First-principles data

compound & space group & system & experiment & functional & average volume per atom [Å³ per atom] \\
\hline
Al₂VTi₅C₄ & P3̄m1, No. 164 & - & - & HSE06 & 12.2 \\
ordered GaP₀.₅As₀.₂₅Sb₀.₂₅ & P4̄2m, No. 111 & - & - & PBEsol & 22.7 \\
BiAs₂InSe₂Te₄ & Pm, No. 6 & - & - & r2SCAN+rVV10 & 29.3 \\
Sc6AuIn3 & P21/m & - & - & r2SCAN & 22.3 \\
Fe₄RuTi₅ & P4/mmm, No. 123 & - & - & r2SCAN & 13.1 \\
Zn₃Be₂SSe₄ & R3m, No. 160 & at 6 GPa & - & r2SCAN0 & 18.5 \\
C₁₁H₁₆O₅ & P1̄, No. 2 & - & - & r2SCAN+rVV10 & 8.2 \\
NiCu₂Ir & I4/mmm, No. 139 & -1.6% biaxial strain in the (100) plane & - & PET-OMat-S (machine-learned potential) & 12.2 \\
GaCa₂Ba & P4/mmm, No. 123 & - & - & r2SCAN & 37.4 \\
AuKRbAs & P2₁/m, No. 11 & - & - & r2SCAN & 31.2 \\
YZnGa6 & Cmmm & - & - & r2SCAN & 18.6 \\
WNb₃Ta₂ & R3̄m, No. 166 & - & - & PBEsol & 17.9 \\
C₂₄H₃₅I₂NO₅ & P1, No. 1 & - & - & r2SCAN+rVV10 & 9.9 \\
MgMnNiRh & F-43m & - & - & r2SCAN & 13.6 \\
Ga₉Ni₃Sc₂ & C2/c, No. 15 & - & - & r2SCAN & 14.9 \\
AgCuF6 & R-3 & +2.4% biaxial strain in the (11-20) plane & - & PBEsol & 13.9 \\
ordered NaBa₀.₂₅Sr₀.₇₅As & P4̄3m, No. 215 & - & - & r2SCAN & 32.0 \\
In₂Cu₃Ni & P3̄m1, No. 164 & +1.2% biaxial strain in the (10-10) plane & - & HSE06 & 14.8 \\
Ni₃CoZr₂Ge₃ & Amm2, No. 38 & +2% biaxial strain in the (001) plane & - & r2SCAN & 14.5 \\
TaSr₃N₃ & Cmcm, No. 63 & - & - & vdW-DF2 & 21.3 \\
Be₁₆BC₇ & Fm3̄m, No. 225 & - & - & r2SCAN & 6.9 \\
Sc6Si10O29 & C2 & - & - & r2SCAN & 11.5 \\
TiV3Mo2Ru2N4 & C2 & - & - & PET-MAD-S 1.6 (machine-learned potential) & 11.2 \\
AgSrSb & P6₃/mmc, No. 194 & - & volume 27.93 Å³/atom (diffraction) & mBEEF & 28.8 \\
Nb₃CoS₆ & P6₃22, No. 182 & - & - & r2SCAN+rVV10 & 17.2 \\
Sn₃HfO₈ & Pm, No. 6 & - & - & r2SCAN & 13.7 \\
TiAl3-type Pd3In & I4/mmm & +2% biaxial strain in the (110) plane & - & PBEsol & 15.9 \\
Bi₇PdZr₃ & Pnma, No. 62 & - & - & r2SCAN & 26.0 \\
InMn₂Ta & P4/mmm, No. 123 & spins alternating (001) planes & - & PBEsol & 14.5 \\
In₅SrO₈ & F4̄3m, No. 216 & - & - & r2SCAN & 14.8 \\
Ca₂MgC₃O₉ & P31c, No. 159 & - & - & r2SCAN & 11.2 \\
ZnAgPd₂ & Fm3̄m, No. 225 & at 4 GPa & - & PBEsol & 14.4 \\